Simulation summary

TiSnO4 [I-4m2, tetragonal], 119Sn Mössbauer spectrum by r2SCAN => δIS (Sn, rel. to CaSnO3 or SnO2) 0.05 mm/s, electric quadrupole splitting at the tin nucleus -0.47 mm/s, main component Vzz of the EFG tensor at Sn 5.69 ×10²¹ V/m², ηQ(Sn) 0.00
Cu5AlGe [P4/mmm, tetragonal] by r2SCAN => second-order elastic constant C11 188 GPa, second-order elastic constant C12 79.7 GPa, second-order elastic constant C13 123 GPa, second-order elastic constant C33 154 GPa, second-order elastic constant C44 78.4 GPa, second-order elastic constant C66 35.8 GPa
defect chalcopyrite CdAl2Te4 [I-4, tetragonal], antisite Al on the Cd sublattice (AlCd) by r²SCAN+rVV10 with HSE06 band edges => zero-phonon line (ZPL) for hole capture at q = -1 2.08 eV, lattice reorganization energy λ (h⁺ capture, initial q = -1) 0.68 eV, photoluminescence peak energy for radiative recombination of a valence-band hole with the defect in charge state -1 1.40 eV, photoluminescence linewidth at 300 K for recombination of a valence-band hole with the defect in charge state -1 0.45 eV
SrW2O6 [C2/m, monoclinic] by HSE06 => computed Eg^dir 2.555 eV
Y2Zn4Ga3Al [P-4m2, tetragonal] by r2SCAN => density of electronic states at εF 0.23 per eV per atom
Na2HoErS4 [P2/m, monoclinic] by r2SCAN => electron effective mass m* 0.55 mₑ
Au(111) on Sr-ended SrSnO3(010) (orthorhombic perovskite structure) by r²SCAN+rVV10 => separation between the metal and substrate slabs 2.76 Å
A15 Mo3Os [Pm-3n] by PBEsol => volume 15.1 Å³/atom [experiment: volume 15.33 Å³/atom (diffraction)]
Cs2NbF6 [C2/m, monoclinic] by PBEsol+U (remark: without LO-TO splitting) => highest Γ-point phonon frequency 569 1/cm
GaScN2 [P-3m1, trigonal] by r2SCAN (remark: doubtful) => hole effective mass mh* harmonically averaged over directions 0.374 mₑ
TiMnCu4In2 [P4/mmm, tetragonal] by r2SCAN => small-sphere absorption in water over the 400–700 nm range 14 μm²/μm³, small-sphere absorption in water over the 700–1350 nm range 6.0 μm²/μm³
ZrNbAs2 [P63mc] by PBEsol => DOS within ~0.2 eV of EF 0.527 states/eV per atom, shear modulus (VRH average) 68.50 GPa, Hill Young's modulus EH 177.4 GPa, single-crystal elastic constant C11 194.8 GPa, single-crystal elastic constant C12 101.1 GPa, single-crystal elastic constant C13 124.6 GPa
lutetium disilicate [P2_1/m, monoclinic], neutral O vacancy (VO) (site 1 of 5), 44-atom cell, from the pure elements by SevenNet-0 (machine-learned potential) => formation energy E_f 6.18 eV
Nb2MoCN2 [Pmm2], dilute Cu solute by r2SCAN => E_sol(Cu) 2.44 eV, E_sol(Cu) at the solubility limit 2.44 eV, change in supercell volume due to one Cu atom -2.3 Å^3, ΔH_sol(saturation) − ΔH_sol(elemental reference) 0.00 eV
Sb4Te4I3Cl [Cm, monoclinic] by r²SCAN+D3(BJ) => softest optical mode frequency at q = 0 (negative if unstable) 17.65 1/cm
amorphous Fe62B31C7 by r2SCAN (remark: a learned potential made the glass; this method failed its lab check) => phonon thermal conductivity at 300 K 0.80 W/m·K
MoIr2 [Cmcm, orthorhombic] by SCAN (remark: doubtful: it includes the strain energy of another functional's geometry) => formation energy per atom -0.37 eV atom⁻¹
LiMgYAg [I-4m2, tetragonal], 3 + 3 superlattice by r²SCAN-L (remark: doubtful: it includes the strain energy of another functional's geometry) => formation energy per atom -0.08 eV atom⁻¹
Y5CoHg4 [P4/mmm, tetragonal], at 0.5 GPa by HSE06 => computed electronic band gap 0.00 eV
L12 MnNi3 [Pm-3m, cubic], -0.8% biaxial strain in the (001) plane by r2SCAN => softest optical mode frequency at q = 0 (negative if unstable) 215.4 1/cm
B2 HfCo [Pm-3m, cubic] by revPBE+D3 => volume 15.3 Å³/atom [experiment: volume 15.84 Å³/atom (diffraction)]
Hf2ZrNiPd3As4 [Pm, monoclinic] by r2SCAN => density of electronic states at εF 0.099 per eV per atom
Re3Se4Br [P2_1/c, monoclinic] by r²SCAN+rVV10 => shear modulus 18 GPa, elastic modulus 44 GPa
Ti4Ir5Ga [P4/mmm, tetragonal] by r2SCAN => shear modulus 97.4 GPa, elastic modulus 258 GPa, Poisson's ratio ν 0.32, density ρ 13.8 g/cm³, hydrostatic bulk modulus 245 GPa, A^U 0.26